TiMn2Pt3 [Cmmm] / r²SCAN / formation energy -0.82 eV per atom
HfZrN₂ [R3̄m] / Eliashberg theory (on r2SCAN's linear response, with PBEsol's spin-orbit correction) / Sommerfeld coefficient γ in r2SCAN, with any correction for spin-orbit coupling 5.48 mJ/(mol K²) / superconducting temperature by anisotropic Eliashberg theory in r2SCAN, with any correction for spin-orbit coupling 13.5 K / electron-phonon coupling λ 0.87 / superconducting temperature by isotropic Eliashberg theory in r2SCAN, with any correction for spin-orbit coupling 12.7 K / spread of the superconducting gap over the Fermi surface in r2SCAN, with any correction for spin-orbit coupling 47 % / London penetration depth without defects in r2SCAN, with any correction for spin-orbit coupling 35 nm
WRu₃ [P6₃/mmc] / r²SCAN / formation energy -0.06 eV per atom
cubic Ge(111) on a tetragonal AgAuF₄(112) substrate / r2SCAN+rVV10 / work of separation 2.18 J/m² / shortest distance across 1.78 Å / interface dipole -1.85 eV
KRhUS₃ [Cmcm] / r²SCAN / volume 22.9 Å³ per atom
cesium orthophosphate [Pnma] / r²SCAN / formation energy -2.35 eV per atom [measured: formation enthalpy = -2.473 eV/atom (298 K)]
CsRbAgCuTe₂ [P6̄m2], 2 + 2 superlattice / HSE / formation energy -0.75 eV per atom
BaLa₂Ni₆B₆C₃ [I4/mmm] / r²SCAN / net magnetic moment 0.00 μB per atom
AuAg4CuSn4 [Pm], +1% biaxial strain in the (100) plane / SevenNet-l3i5 (machine-learned potential) / energy relative to the unstrained cell 0.584 meV/atom / mean in-plane stress, positive in tension 0.435 GPa
CuAl [Pm3̄m] / rSCAN / volume 13.0 Å³ per atom [measured: CuAl (C2/m): volume = 14.03 Å³/atom (diffraction)]
Ba₂MnPtO₆ [P3̄m1] / HSE / electronic permittivity 4.57 / refractive index 2.14 / birefringence 0.533 / reflectance below the gap 0.131 / electronic polarisability 18.8 Å³ per formula unit
zircon-type bismuth vanadium tetraoxide, +0.8% biaxial strain in the (100) plane / HSE / lattice constant c 6.471 Å / density 6.205 g/cm³ / mean distance to the nearest neighbour 1.819 Å / shortest distance from V to its first shell of neighbours 1.706 Å / longest distance from V to its first shell of neighbours 1.708 Å / strain normal to the (100) plane -0.558 % [measured: unstrained BiVO4 (I41/amd): a = 7.3, c = 6.457 Å (powder); unstrained BiVO4 (dreyerite, I41/amd): density = 6.25 g/cm³ (X-ray)]
Mo(110)/Hf-terminated SrHfO₃(101) (orthorhombic perovskite structure) / r2SCAN+rVV10 with HSE06 band edges / electron barrier 1.99 eV
Ag₆ZnSb [P1̄] / r²SCAN / states at the Fermi level per eV per atom of its element (Ag 4d) 0.036 / states at the Fermi level per eV per atom of its element (Zn 3d) 0.003 / states at the Fermi level per eV per atom of its element (Sb 5s) 0.045 / states at the Fermi level per eV per atom of its element (Sb 5p) 0.52
Mg₃Fe₃(AsO₄)₄ [P2₁/c] / r2SCAN+U / energy above hull 51 meV/atom / density 4.08 g/cm³
trigonal SnSe₂(0001) on a rhombohedral GeTe(112̄0) substrate / r2SCAN+rVV10 / work of separation 0.31 J/m² / shortest distance across 3.18 Å / interface dipole 0.77 eV
PdRhTe₃ [Cmc2₁] / r²SCAN / formation energy -0.41 eV per atom
manganese tetraboride [P2₁/c], gap: HSE06, wavelength: 365, period: 100, width: 30, height: 150 / r2SCAN, with independent particles / film's refractive index n at 365 nm 3.32 / film's extinction coefficient k at 365 nm 2.37
C₁₈H₆F₆N₂O₄ [P2₁/c], O monovacancy (V_O), site 4e at 0.18 0.66 0.31, in equilibrium with the phases into which the crystal would decompose / r2SCAN+rVV10 with HSE06 band edges / formation energy with Fermi level in mid gap 1.06 eV
TiSi₂(010) [Cmcm] on top of tetragonal Zr₃GeO₈(001) / r2SCAN+rVV10 with HSE06 band edges (remark: this method failed a lab check: a barrier's change between two metals on one substrate) / electron barrier 0.912 eV / hole barrier 4.80 eV
Ba2Cu2O5 [Pna21] / r2SCAN with spin–orbit coupling (remark: The undoped crystal's own electrons and holes change the coefficient by 10 μV/K or more up to 10¹⁹ per cm³ at 900 K, and the second set's often at heavier doping and lower temperature too. Those values, of which some even have their sign reversed, hang on the gap, and on giving electrons and holes the same relaxation time. r2SCAN usually makes a gap too narrow; The holes are so heavy that they may hop rather than move in bands, which the calculation assumes) / undoped Seebeck coefficient (a, 900 K) -740 μV/K
orthorhombic magnesium tin nitride(100), 11.8 Å film / HISS (remark: doubtful: it includes the strain energy of another functional's geometry) / surface energy 1.90 J/m²
LiSr₂(CN₂)Br₃ [Fd3̄m], N monovacancy (V_N) / DD-RSH-CAM / transition level above valence band (+1/0) 5.33 eV / transition level below conduction band (+1/0) 1.38 eV / transition level above valence band (0/-1) 5.66 eV / transition level below conduction band (0/-1) 1.05 eV / transition level above valence band (-1/-2) 6.13 eV / transition level below conduction band (-1/-2) 0.58 eV
tribarium silicate [P4̄3m] / r²SCAN (remark: has imaginary modes) / most imaginary phonon frequency -56 cm-1 / highest phonon frequency 915 cm-1 / highest longitudinal phonon frequency at gamma 914 cm-1